DFT results

Q: What does r²SCAN give for tetragonal Sr2Au4InSi3 in P-4m2?
A: The shear modulus G is 32.7 GPa, the modulus of elasticity is 87.2 GPa, the Poisson coefficient is 0.33, the density is 9.16 g/cm³, the incompressibility K is 86.9 GPa and the universal anisotropy index A^U is 0.17.

Task: estimate the r²SCAN result for tetragonal LaRh2B2O in I4/mmm (+3% shear deformation between [110] and [001]).
Answer: average nearest-neighbour interatomic distance 1.948 angstrom, minimum first-shell coordination distance d_min of O 1.538 angstrom and distance from O to its farthest first-shell neighbor 1.538 angstrom

Task: estimate the r²SCAN result for Zr5Co in P4/mmm (+4.5% shear strain between [100] and [001]).
Answer: electronic DOS in a window of about ±0.2 eV centered on the Fermi energy 1.062 states/eV per atom, strain energy per atom 6.129 meV per atom and shearing stress (τ) 2.088 GPa

Q: What does HSE give for monoclinic Pt2SnSb2Te in P2_1?
A: The calculated direct gap Eg^dir is 0.31 eV.

Task: estimate the HSE result for rhombohedral RbTmSeS in R3m (remark: 4f levels left out).
Answer: calculated direct gap Eg^dir 3.76 eV

Q: What does r²SCAN give for Y3Zn3Al2 in Cmcm?
A: The elastic stiffness constant C11 is 123 GPa, the elastic stiffness constant C12 is 69.5 GPa, the elastic stiffness constant C13 is 34.2 GPa, the elastic stiffness constant C22 is 97.7 GPa, the elastic stiffness constant C23 is 51.5 GPa and the elastic stiffness constant C33 is 129 GPa.

Q: What does r²SCAN give for SnSSe in I41md (+1.5% uniaxial strain along [110])?
A: The frequency of the lowest Γ-point optical mode (negative values denote imaginary frequencies) is 55.91 cm-1, the mean phonon thermal conductivity κph at a temperature of 300 K is 4.258 W/m-K, the in-plane (⊥ c) lattice thermal conductivity at 300 K is 4.302 W/m-K, the c-axis lattice thermal conductivity at 300 K is 4.170 W/m-K and the isotopically pure lattice thermal conductivity κ_pure at 300 K, averaged over x, y and z is 4.311 W/m-K.

Task: estimate the PBEsol+D3(BJ) result for hexagonal N in P6_3/mmc (at 0.5 GPa) (remark: without LO-TO splitting).
Answer: top zone-centre optical mode 2372 cm-1
Experimentally, N2 (Pa-3) at ambient pressure has a highest zone-centre phonon of 2328 cm⁻¹ (Raman).

Task: estimate the r2SCAN+rVV10 with HSE06 band edges result for a Se vacancy in tetragonal La10Se19 in P4_2/n (8g site at (0.07, 0.61, 0.75), under growth conditions most favorable to the defect) (remark: further charges may be stable).
Answer: formation energy (EF = Eg/2) 0.68 eV

Q: What does r²SCAN give for rhombohedral AgBi2SbO6 in R3 (remark: elastically unstable)?
A: The elastic stiffness constant C11 is 147 GPa, the elastic stiffness constant C12 is 152 GPa, the elastic stiffness constant C13 is 37.6 GPa, the elastic stiffness constant C33 is 70.3 GPa, the elastic stiffness constant C44 is 21.2 GPa and the elastic stiffness constant C14 is -3.1 GPa.

Q: What does r²SCAN give for Al2O3 in C2/m?
A: The phonon free energy at 50 K is 93 meV per atom, the phonon free energy at 100 K is 93 meV per atom, the phonon free energy at 200 K is 89 meV per atom, the phonon free energy at 298 K is 81 meV per atom, the phonon free energy at 600 K is 25 meV per atom and the phonon free energy at 1000 K is -102 meV per atom.

Q: What does r2SCAN+rVV10 give for triclinic C14H13NO6Zn in P-1?
A: The elastic stiffness constant C44 is 14.1 GPa, the elastic stiffness constant C55 is 24.4 GPa, the elastic stiffness constant C66 is 15.6 GPa, the elastic stiffness constant C14 is -3.2 GPa, the elastic stiffness constant C15 is 17.8 GPa and the elastic stiffness constant C16 is -9.1 GPa.